{"compound": "Ba2EuIrO6", "space_group": "#12", "method": "hybrid DFT (HSE06)", "calculated minimum direct band gap [eV]": 1.14}
{"compound": "Na2Mg2(SO4)3", "space_group": "#15", "method": "DFT (r2SCAN)", "calculated minimum direct band gap [eV]": 6.28}
{"compound": "chalcopyrite MgSiP2", "space_group": "I-42d", "system": "on the r2SCAN structure", "method": "r2SCANh", "calculated minimum direct band gap [eV]": 2.09, "experiment": "band gap 2.34 eV (chalcopyrite, UV-vis-NIR transmittance)"}
{"compound": "CaMgPuO6", "space_group": "#163", "method": "hybrid DFT (HSE06)", "calculated minimum direct band gap [eV]": 2.26, "calculated Eg (with SOC) [eV]": 1.85, "calculated direct gap Eg,dir with spin-orbit coupling included [eV]": 1.85}